DFT results

Formula & Space group & System & Method & Remark & Result & experimental value \\
\hline
LaPo$_{2}$Rb & #166 & - & r²SCAN+rVV10 shifted to the HSE06 gap & - & calculated offset of the absorption onset above the band gap 0.63 eV; direct-transition absorption onset at α = 10 × 10⁴ cm⁻¹ 2.68 eV; linear absorption coefficient (direct transitions, 589 nm) 0.00 per μm; limiting efficiency of a 0.5-micrometre-thick solar cell based on the direct absorption spectrum 8.0 % & - \\
CaPd$_{2}$Ga$_{5}$ intermetallic & #71 & - & DFT (r2SCAN) & - & spectral width of the hyperbolic regime 0.00 eV; interband ε$_{2}$ averaged over 800–2500 nm 43 & - \\
ordered CuIn$_{0.5}$Al$_{0.5}$S$_{2}$ & #121 & n-type conduction & r²SCAN + spin-orbit coupling & The undoped crystal's own electrons and holes change the coefficient by 10 μV/K or more up to 10¹⁸ per cm³ at 900 K, and the second set's often at heavier doping and lower temperature too. Those values hang on the gap, and on giving electrons and holes the same relaxation time. r2SCAN usually makes a gap too narrow. HSE06 gives these bands a gap of 1.75 eV & Seebeck coefficient α for a doping density of 1e+18/cm³ at room temperature -293 μV K⁻¹; Seebeck coefficient α for a doping density of 1e+19/cm³ at room temperature -122 μV K⁻¹; Seebeck coefficient α for a doping density of 1e+20/cm³ at room temperature -35 μV K⁻¹ & - \\
nickel selenide Ni$_{9}$Se$_{8}$ & #225 & - & DFT (r2SCAN) & - & elastic constant C$_{11}$ 139 GPa; elastic constant C$_{12}$ 65.1 GPa; elastic constant C$_{44}$ 38.5 GPa & - \\
ordered Cd$_{0.25}$Zn$_{0.75}$Se$_{0.25}$Te$_{0.75}$ & #160 & pressurized to 2 GPa & DFT (r2SCAN) & without LO-TO splitting & ω$_{max}$(Γ) 228 1/cm & - \\
ScPd$_{4}$Sn intermetallic & #12 & - & DFT (r2SCAN) & - & average net Bader charge per Sc atom 1.65 e; average net Bader charge per Pd atom -0.55 e; average net Bader charge per Sn atom 0.55 e & - \\
Al$_{0.63}$Si$_{0.37}$O$_{1.045}$N$_{0.427}$ glass & - & - & DFT (r2SCAN) & a learned potential made the glass & ΔE$_{f}$ -2.438 eV atom⁻¹ & - \\
S$_{5}$TaTe$_{3}$W$_{3}$ & #6 & - & rev-vdW-DF2 & - & DOS within ~0.4 eV of E$_{F}$ 0.350 states/eV per atom & - \\
strontium silver phosphide SrAgP & #194 & S$_{P}$ defect, Δμ at the growth limit of lowest defect ΔH$_{f}$ & r²SCAN with HSE06 band edges & - & defect formation enthalpy with the Fermi energy at midgap 1.97 eV & - \\
hexagonal BaTiSi$_{3}$O$_{9}$ (0001)/orthorhombic K$_{2}$Se$_{3}$ (110) interface & - & - & r²SCAN+rVV10 & - & interfacial work of separation 0.55 J m⁻²; minimum distance across the interface d$_{min}$ 2.48 Å; potential step due to the interface dipole 0.63 eV & - \\
BaCaPb intermetallic & #62 & - & hybrid DFT (HSE06) & - & calculated direct band gap 0.66 eV; calculated SOC-corrected band gap 0.37 eV; calculated spin-orbit-corrected direct band-gap energy 0.43 eV & - \\
MgSe$_{0.75}$S$_{0.25}$/Zn$_{0.125}$Mg$_{0.875}$S$_{0.3125}$Se$_{0.6875}$ heterojunction, pseudomorphic on InP(001) & - & - & HSE06 + spin-orbit coupling & - & electron barrier from MgSe0.75S0.25 into Zn0.125Mg0.875S0.3125Se0.6875 -0.086 eV; hole barrier from MgSe0.75S0.25 into Zn0.125Mg0.875S0.3125Se0.6875 -0.132 eV; calculated band gap of MgSe0.75S0.25 3.623 eV; calculated band gap of Zn$_{0.125}$Mg$_{0.875}$S$_{0.3125}$Se$_{0.6875}$ 3.406 eV & - \\
ordered In$_{0.25}$Al$_{0.75}$P & #215 & - & DFT (r2SCAN) & - & heat capacity per unit mass at room temperature 0.528 kJ/(kg K) & - \\
Cs$_{2}$GeLi$_{2}$O$_{4}$ & #2 & valence-band holes & r²SCAN + spin-orbit coupling & The holes are so heavy that they may hop rather than move in bands, which the calculation assumes & Seebeck coefficient α for a doping density of 1e+18/cm³ at room temperature 707 μV K⁻¹; Seebeck coefficient α for a doping density of 1e+19/cm³ at room temperature 509 μV K⁻¹; Seebeck coefficient α for a doping density of 1e+20/cm³ at room temperature 312 μV K⁻¹; Seebeck coefficient α for a doping density of 1e+21/cm³ at room temperature 126 μV K⁻¹ & - \\
NbFeCoSi & F-43m & - & DFT-PBEsol & - & Debye temperature (elastic) 455.9 K & - \\
Li6CuB4O10 & P-1 & - & DFT (r2SCAN) & - & valence band effective density of states N$_{v}$ at room temperature 6e+20 cm⁻³; splitting between the top valence band and the next same-spin band 0.80 eV; energy spacing ΔE between the α- and β-spin valence-band tops 0.36 eV & - \\
lead selenide PbSe & #194 & (10$\bar{1}$0)-oriented surface, 7.3-Å-thick slab & r²SCAN+rVV10 & - & surface energy 0.40 J m⁻² & - \\
CsLaNiBr6 & P312 & - & r²SCAN+U+rVV10 shifted to the HSE06 gap & - & direct-transition absorption onset at α = 1 × 10⁴ cm⁻¹ 4.10 eV; calculated offset of the absorption onset above the band gap 0.19 eV; direct-transition absorption onset at α = 10 × 10⁴ cm⁻¹ 4.17 eV; linear absorption coefficient (direct transitions, 589 nm) 0.00 per μm; limiting efficiency of a 0.5-micrometre-thick solar cell based on the direct absorption spectrum 0.0 % & - \\
La$_{2}$Li$_{2}$OSb$_{2}$ & #139 & - & DFT (r2SCAN) & - & distance between the nearest lithium and oxygen atoms 2.30 Å; distance between the nearest lanthanum and oxygen atoms 2.33 Å; distance between the nearest lithium and antimony atoms 3.15 Å & - \\
PaInPb$_{2}$ intermetallic & #123 & - & DFT (r2SCAN) & - & Pa spin moment magnitude (with SOC) 0.98 μ_B & - \\
BeGeSb$_{2}$ (116) surface & #122 & - & r²SCAN+rVV10 & - & surface energy 0.87 J m⁻² & - \\
ordered Ga$_{0.5}$Al$_{0.5}$BN$_{2}$ & #38 & +1.6% (001) biaxial strain & WC & - & calculated electronic band gap 3.02 eV & - \\
Mg4ZnSe2Te3 & R3m & - & HSE03 & - & calculated E$_{g}$^dir 1.739 eV & - \\
phoenicochroite (CrO$_{5}$Pb$_{2}$) & - & - & DD-r²SCANH with spin-orbit coupling & - & calculated electronic band gap 3.24 eV & CrO5Pb2 (C2/m): band gap = 2.2 eV (film, spectral photoconductivity) \\
strontium rhodium iridium antimonide Sr$_{2}$RhIr$_{3}$Sb$_{4}$ & #115 & - & DFT (r2SCAN) & - & Rh 4d orbital occupancy per atom 8.6; E$_{F}$-referenced center of mass of the occupied Rh 4d partial DOS -2.58 eV; Ir 5d orbital occupancy per atom 8.3; E$_{F}$-referenced center of mass of the occupied Ir 5d partial DOS -2.85 eV; Sb 5s orbital occupancy per atom 1.6; E$_{F}$-referenced center of mass of the occupied Sb 5s partial DOS -10.30 eV & - \\
B$_{2}$F$_{2}$O$_{3}$Pb & #157 & at a temperature of 600 K & DFT (r2SCAN) & - & phonon frequency below which 50% of the heat is carried 69 1/cm; phonon frequency below which 90% of the heat is carried 638 1/cm & - \\
Ca4ZnAl & P4/mmm & (110) surface, 5.2 Å film & MACE-MPA-0 (machine-learned potential) & - & surface energy 0.53 J m⁻² & - \\
Pb$_{3}$S$_{2}$Se$_{2}$Sn & #25 & +0.5% uniaxial strain parallel to [100] & hybrid DFT (HSE06) & - & lattice parameter along the a axis 4.273 Å; b-axis lattice constant 6.047 Å; lattice constant c 8.567 Å; crystallographic density D$_{x}$ 7.218 g/cc; nearest-neighbor distance averaged over all atoms 2.933 Å; smallest first-neighbour distance of lead 2.950 Å & - \\
ordered In$_{0.4}$Ga$_{0.6}$As$_{0.8}$Sb$_{0.2}$ & #8 & - & GFN1-xTB (tight binding) & - & lowest zone-center optical phonon frequency (negative if imaginary) 23.01 1/cm & - \\
3C-CSi & - & nearest-neighbor V$_{C}$–H$_{i}$ pair & hybrid DFT (HSE06) & - & metastable (2+/+) charge transition level above the VBM 0.81 eV; metastable (2+/+) charge transition level below the CBM 1.42 eV & - \\
Ca5Au2Ge & I4/mcm & - & DFT (r2SCAN) & - & (ρλ)_max (worst transport axis) 50.4 ×10⁻¹⁶ Ω m² & - \\
lanthanum nickel palladium carbide La$_{2}$NiPdC & #123 & - & DFT (r2SCAN) & - & La 5d orbital occupancy per atom 2.0; E$_{F}$-referenced center of mass of the occupied La 5d partial DOS -2.40 eV; La 4f orbital occupancy per atom 0.2; E$_{F}$-referenced center of mass of the occupied La 4f partial DOS -2.12 eV; Ni 3d orbital occupancy per atom 8.6; E$_{F}$-referenced center of mass of the occupied Ni 3d partial DOS -2.47 eV & - \\